Computed values

Calculations on Ni(BF$_{4}$)F (#85) (ion: F, by: vacancy, directions: 3) with r²SCAN+U (on a learned potential's structures, which DFT didn't relax again where its forces were small, with any size correction from that potential's own relaxations) yield a fluorine vacancy migration energy for three-dimensional diffusion of 1.12 eV. With r²SCAN+rVV10, we obtain for antifluorite K2ReBr6 (Fm-3m) a molecular-field ordering temperature of 42 K, a Curie–Weiss θ of -125 K, a width of the magnon spectrum of 14 meV and a largest spin-wave velocity of 11 km/s. In the lab, it shows a Curie-Weiss temperature of -80 K. With r2SCAN, we obtain for Ca2AlF8 (C2/m) a saturation magnetic polarisation J$_{s}$ of 0.084 T. Calculations on CsHgScF$_{6}$ (#149) with PET-MAD-S 1.6 (machine-learned potential) yield a B$_{0}$ of 27 GPa. Calculations on cubic RbBr(100) grown on tetragonal Sr$_{4}$As$_{2}$O(001), coincidence cell 2 with r²SCAN+rVV10 with HSE06 band edges yield a VBO (RbBr relative to Sr$_{4}$As$_{2}$O) of -3.37 eV and a CBO (RbBr relative to Sr$_{4}$As$_{2}$O) of 0.247 eV. Calculations on n-type carriers in Sr$_{3}$WO$_{6}$ (#12) with r²SCAN+SOC yield a thermopower at 900 K for a doping level of 1e+18 cm⁻³ of -740 μV K⁻¹, a thermopower at 900 K for a doping level of 1e+19 cm⁻³ of -542 μV K⁻¹, a thermopower at 900 K for a doping level of 1e+20 cm⁻³ of -347 μV K⁻¹ and a thermopower at 900 K for a doping level of 1e+21 cm⁻³ of -167 μV K⁻¹. With SCAN, we obtain for OsGe$_{2}$ (#12) a calculated bandgap of 0.00 eV. Calculations on FeGe (#123) with r2SCAN yield a largest local moment of 1.90 μB, a saturation magnetic polarisation J$_{s}$ of 0.00 T, a magnitude of the spin polarization at the Fermi level of 0.00 % and a lowest energy among non-FM spin configurations, referenced to FM of -180 meV per magnetic atom. In the lab, FeGe (cubic B20, P213) shows a saturation moment per atom of 0.5 μB. In the lab, FeGe (hexagonal, P6/mmm) shows an ordered moment of 1.67 μB (for Fe, 4.2 K). Calculations on BaGa$_{2}$O$_{4}$ (#36) with r2SCAN (remark: signs depend on the cell's orientation) yield an electrooptic constant r$_{42}$ of 1.91 pm/V, an electrooptic constant r$_{23}$ of 1.86 pm/V, an electrooptic constant r$_{33}$ of -1.86 pm/V, an electrooptic constant r$_{13}$ of 0.58 pm/V and an electrooptic constant r$_{51}$ of 0.54 pm/V. Calculations on Pt$_{2}$PdSn (#119) with r2SCAN yield a N(E$_{F}$) with SOC of 0.40 per eV per atom. Calculations on Ho7FeI12 (R-3) with r²SCAN+rVV10 yield an average Bader volume of Ho of 18.2 Å^3, an average Bader volume of Fe of 29.3 Å^3 and an average Bader volume of I of 46.1 Å^3. With r²SCAN shifted to the HSE06 gap, we obtain for CuAlSeS (#9) a calculated optical absorption onset relative to E$_{g}$ of 0.21 eV, an absorption threshold for vertical transitions at α = 10 μm⁻¹ of 3.89 eV, a direct absorption coefficient at 589 nm of 0.00 per μm and an ideal solar cell efficiency for a 0.5 μm thick absorber with direct absorption only of 6.4 %. With r2SCAN, we obtain for ScCo$_{2}$Ga$_{3}$ (#63) a C$_{44}$ of 56.4 GPa, a C$_{55}$ of 59.2 GPa and a C$_{66}$ of 28.5 GPa. Calculations on Zn$_{2}$CrV$_{3}$O$_{8}$ (#148) with r²SCAN+U yield a G-modulus of 71.8 GPa, a Young's modulus of 191 GPa, a Poisson ratio of 0.33, a theoretical density of 5.21 g/cm^3, a bulk modulus of 191 GPa and a universal elastic anisotropy index of 0.20. With PBEsol, we obtain for ordered Ga$_{0.4}$Al$_{0.6}$P (#8) (-1.5% uniaxial strain along [100]) a photon energy at which the absorption coefficient reaches 10 μm⁻¹ of 2.993 eV, an optical reflectance for 589 nm light of 31.36 %, an optical constant n at 589 nm of 3.546, an optical constant k at λ = 589 nm of 0.005, an optical constant n at 193 nm of 1.223 and an optical constant k at λ = 193 nm of 2.795. With r2SCAN, we obtain for Li3Ce2US6 (C2/m) a hole mass along the b-axis of 4.7 m_0 and a m$_{h}$* along a of 5.0 m_0. With r²SCAN with HSE06's shift, we obtain for amorphous Ga$_{26}$Ge$_{29}$Si$_{14}$Te$_{31}$ (remark: a learned potential made the glass; this method failed a lab check: Tauc gap, between like materials) a calculated optical band gap E$_{g}$ from the Tauc plot of 0.686 eV. Calculations on Ti$_{2}$VAuN (#123) with r2SCAN yield a DOS at E$_{F}$ of 0.49 per eV per atom. With r2SCAN, we obtain for Hf$_{5}$Co$_{4}$Cu (#123) a G-modulus of 76.6 GPa, a Young's modulus of 196 GPa, a Poisson ratio of 0.28, a theoretical density of 12.3 g/cm^3, a bulk modulus of 147 GPa and a universal elastic anisotropy index of 0.02. With PBEsol, we obtain for Co$_{2}$PdAl$_{3}$ (#164) a net magnetization of 0.18 Bohr magnetons per atom. With r2SCAN, we obtain for MnTi3S6 (R-3) a volume dependence of the magnetic moment, ∂ln m/∂ln V of 1.84 and a bulk modulus of 53.9 GPa. With r2SCAN, we obtain for ZnMnAl$_{4}$Se$_{8}$ (#5) (at 300 K) a phonon frequency at which cumulative κ$_{lat}$ reaches 50% of the total of 39 cm-1 and a phonon frequency at which cumulative κ$_{lat}$ reaches 90% of the total of 80 cm-1. Calculations on NbGaAl$_{2}$ (#119) with r2SCAN yield an average partial charge on niobium by Bader partitioning of -0.19 e, an average partial charge on gallium by Bader partitioning of -1.02 e and an average partial charge on aluminum by Bader partitioning of 0.60 e. With r²SCAN shifted to the HSE06 gap, we obtain for K$_{3}$Hg(NO$_{2}$)$_{4}$(NO$_{3}$) (#62) a refractive index extrapolated to infinite wavelength of 1.68, an electronic contribution to the dielectric constant of 2.82, an optical constant n at 589 nm of 1.72, an optical anisotropy Δn in the long-wavelength limit of 0.073, an optical anisotropy Δn (589 nm) of 0.076 and a ν$_{d}$ of 23.